Simulation summary

1. Mn7Fe (Fm-3m): DFT (r2SCAN) volume 13.5 Å³/atom
2. Sr2TiGeO6 (Fm-3m): DFT (r2SCAN) volume 11.4 Å³/atom
3. GeP (germanium phosphide) (P63/mmc): DFT (r2SCAN) volume 23.1 Å³/atom; vs experimental value: GeP (C2/m): volume = 20.75 Å³/atom (90 K, diffraction)
4. ZnSnGePAs (P1): PET-MAD-S 1.6 (machine-learned potential) volume 21.9 Å³/atom